First-principles data

CaSc2PaS6 (R3, #146) by r2SCAN -> number of electrons in occupied 3d states per Sc atom 1.6, number of electrons in occupied 6d states per Pa atom 2.3, number of electrons in occupied 5f states per Pa atom 1.8, band center ε_5f − E_VBM of occupied Pa states -1.26 eV, number of electrons in occupied 3p states per S atom 4.8, band center ε_3p − E_VBM of occupied S states -3.53 eV
Y4RuTe3 (Cmmm, #65) by r2SCAN+rVV10 -> σ_abs/V for a small spherical nanoparticle in water at λ = 400–700 nm 11 μm²/μm³, σ_abs/V for a small spherical nanoparticle in water at λ = 700–1350 nm 7.4 μm²/μm³
K2Zr(OH)6 (R-3) by r2SCAN+SOC -> SOC-corrected r2SCAN band gap 5.79 eV
KCu4AsS4 (P21, #4) by PBE -> average volume per atom 20.0 Å^3/atom [experiment: volume 19.65 Å³/atom (293 K, diffraction)]